Simulation summary

Calculations on Mn$_{2}$GeO$_{4}$ (I$\bar{4}$, No. 82) with r2SCAN+U yield a total magnetic moment per atom of 0.00 Bohr magnetons per atom.
Calculations on In$_{2}$MgBiO$_{6}$ (R3, No. 146) with r²SCAN yield a formation energy from the elements of -1.77 eV per atom.
With r2SCAN+rVV10, we obtain for C₁₀H₁₀LiNO₃ (C2) a principal EFG component V$_{zz}$ at the Li site of 0.026 ×10²¹ V/m², an EFG asymmetry (Li) of 0.82, a magnitude of e²qQ/h at the Li site of 0.025 MHz, a highest pure quadrupole resonance frequency of lithium of 0.014 MHz, a principal EFG component V$_{zz}$ at the N site of 3.14 ×10²¹ V/m² and an EFG asymmetry (N) of 0.58.
With r2SCAN+rVV10, we obtain for SnCdRb$_{2}$Br$_{6}$ (R$\bar{3}$, No. 148) an average partial charge on rubidium by Bader partitioning of 0.87 e, an average partial charge on cadmium by Bader partitioning of 1.08 e, an average partial charge on tin by Bader partitioning of 1.22 e and an average partial charge on bromine by Bader partitioning of -0.67 e.
Calculations on VLiP$_{2}$O$_{7}$ (P2$_{1}$, No. 4) with r2SCAN+U and HSE06 yield a maximum thickness-shear electromechanical coupling coefficient k² of 1.4 %, a largest effective e$_{31}$ of a substrate-clamped film of 0.26 C/m2 and a maximum harvesting FOM (e$_{31}$,f)²/(ε_0ε_r) of 1.3 GPa.
With r²SCAN, we obtain for Ti$_{2}$CrTl$_{2}$S$_{6}$ (P$\bar{1}$, No. 2) a principal EFG component V$_{zz}$ at the Ti site of 1.74 ×10²¹ V/m², an EFG asymmetry (Ti) of 0.88, a magnitude of e²qQ/h at the Ti site of 10.4 MHz and a highest pure quadrupole resonance frequency of titanium of 2.04 MHz.
With PBEsol, we obtain for Pd$_{2}$Ti$_{3}$ (P4/mmm, No. 123) an incompressibility of 160 GPa.
Calculations on Pd8GeBi2 (C2/m) with r²SCAN yield a principal EFG component V$_{zz}$ at the Ge site of -4.68 ×10²¹ V/m², an EFG asymmetry (Ge) of 0.80, a magnitude of e²qQ/h at the Ge site of 22.2 MHz, a highest pure quadrupole resonance frequency of germanium of 3.49 MHz, a principal EFG component V$_{zz}$ at the Bi site of -9.35 ×10²¹ V/m² and an EFG asymmetry (Bi) of 0.92.
With M06-HF, we obtain for SnPb$_{2}$MgSe$_{4}$ (C2/m, No. 12) a calculated energy gap of 4.70 eV.
Calculations on a neutral vacancy on the S sublattice (next to 2 Cu and 1 S) in CuAgS$_{6}$ (P$\bar{1}$, No. 2) (supercell of 32 atoms) with LDA yield a DOS within ~0.4 eV of E$_{F}$ of 0.322 states/eV per atom.
With HSE06, we obtain for TaGaO$_{4}$ (Cmmm, No. 65) a calculated energy gap of 3.59 eV. Experimentally, TaGaO4 (P2/c) has a band gap of 4.61 eV (powder, diffuse reflectance).
With r²SCAN, we obtain for the (211) surface of FeB-type TiSi (Pnma) a surface energy σ of 1.85 J m⁻².
With r²SCAN, we obtain for Cr$_{3}$Se$_{2}$S$_{2}$ (C2/m, No. 12) a shear modulus G of 37.6 GPa, a tensile modulus of 96.6 GPa, a transverse contraction ratio of 0.28, a density of 4.75 g/cm³, a bulk modulus of 73.2 GPa and a universal anisotropic index of 0.42.
Calculations on chalcopyrite SnCdP$_{2}$ (I$\bar{4}$2d, No. 122) with HSE06 + SOC yield a thermoelectric power of the undoped crystal at 900 K of -418 μV/K.
Calculations on tetragonal Ni$_{2}$BaAs$_{2}$ (I4/mmm, No. 139) with r2SCAN+rVV10 yield a shear modulus G of 30 GPa and a tensile modulus of 80 GPa.
With r²SCAN, we obtain for La2Au6Si3 (P-62m) an interband part of Im ε(ω) at a photon energy of 3 eV of 12 and an interband part of Im ε(ω) at a photon energy of 5 eV of 7.3.